Heat capacity at 300 K, by material and method

### Mn7SiO12 (I41/acd)
| source | value | notes |
|---|---|---|
| r2SCAN+U, quasi-harmonic to first order, at constant pressure, with the electrons' part, if any | 376 J/(K mol Mn7SiO12) | calculated |
| lab | 380.2 J/(mol K) | heat capacity, braunite, powder, 298 K, adiabatic calorimetry |
| lab | 380.8 J/(mol K) | heat capacity, 298.15 K, evaluated compilation |

### rock-salt LaS (Fm-3m)
| source | value | notes |
|---|---|---|
| r2SCAN, quasi-harmonic to first order, at constant pressure, with the electrons' part, if any | 48.2 J/(K mol LaS) | calculated |
| PBEsol, quasi-harmonic to first order, at constant pressure, with the electrons' part, if any | 48 J/(K mol LaS) | calculated |
| GGA-PBEsol | 47.9 J/(K mol LaS) | calculated |
| r2SCAN+rVV10, quasi-harmonic to first order, at constant pressure, with the electrons' part, if any | 48 J/(K mol LaS) | calculated |
| lab | 11.498 cal/(mol K) | heat capacity, 298 K |

### clinoenstatite (MgSiO3) (P21/c)
| source | value | notes |
|---|---|---|
| r²SCAN | 81.5 J/(K mol MgSiO3) | calculated |
| lab | 81.927 J/(mol K) | heat capacity, clinoenstatite, 298.15 K |

### alpha-TeO2 (P41212)
| source | value | notes |
|---|---|---|
| r²SCAN | 60.3 J/(K mol TeO2) | calculated |
| lab | 63.9 J/(mol K) | heat capacity, 298 K |
| lab | 16 cal/(mol K) | heat capacity, 298 K |

### C54 TiSi2
| source | value | notes |
|---|---|---|
| r²SCAN | 65.7 J/(K mol TiSi2) | calculated |
| PET-OMAD-S (machine-learned potential) | 65.7 J/(K mol TiSi2) | calculated |
| GGA-PBEsol | 65.52 J/(K mol TiSi2) | calculated |
| lab | 65.5 J/(mol K) | heat capacity, 298.15 K |
| lab | 65.49 J/(mol K) | heat capacity, 298 K |

### ZnWO4 (P2/c)
| source | value | notes |
|---|---|---|
| a learned potential, quasi-harmonic to first order, at constant pressure, without any electrons' part, on a structure that the potential relaxed and DFT didn't | 112.2 J/(K mol ZnWO4) | calculated |
| r²SCAN | 113.4 J/(K mol ZnWO4) | calculated |
| lab | 30 cal/(mol K) | heat capacity, 298 K |
| lab | 29.03 cal/(mol K) | heat capacity, 298 K |

### monoclinic AlNbO4 (C2/m)
| source | value | notes |
|---|---|---|
| GGA-PBEsol | 105.8 J/(K mol AlNbO4) | calculated |
| r2SCAN, quasi-harmonic to first order, at constant pressure | 105.6 J/(K mol AlNbO4) | calculated |
| r2SCAN, quasi-harmonic to first order, at constant pressure, with the electrons' part, if any | 105.6 J/(K mol AlNbO4) | calculated |
| r²SCAN | 104.4 J/(K mol AlNbO4) | calculated |
| first-order quasi-harmonic phonons in HSE06 (with r2SCAN's k-mesh correction) | 105 J/(K mol AlNbO4) | calculated |
| PET-OMAD-S (machine-learned potential) | 106.9 J/(K mol AlNbO4) | calculated |
| PBEsol, quasi-harmonic to first order, at constant pressure | 106.8 J/(K mol AlNbO4) | calculated |
| lab | 98.88 J/(mol K) | heat capacity, polycrystal, 273 K, DSC |

### rock-salt LiCl (Fm-3m)
| source | value | notes |
|---|---|---|
| GGA-PBE | 50.96 J/(K mol LiCl) | calculated |
| PET-OMAD-S (machine-learned potential) | 49.9 J/(K mol LiCl) | calculated |
| GGA-PBEsol | 49 J/(K mol LiCl) | calculated |
| DFT-LDA | 48 J/(K mol LiCl) | calculated |
| lab | 12 cal/(mol K) | heat capacity, 298 K |
| lab | 48.03 J/(mol K) | heat capacity, 298.15 K |
| lab | 50 J/(mol K) | heat capacity, 298 K |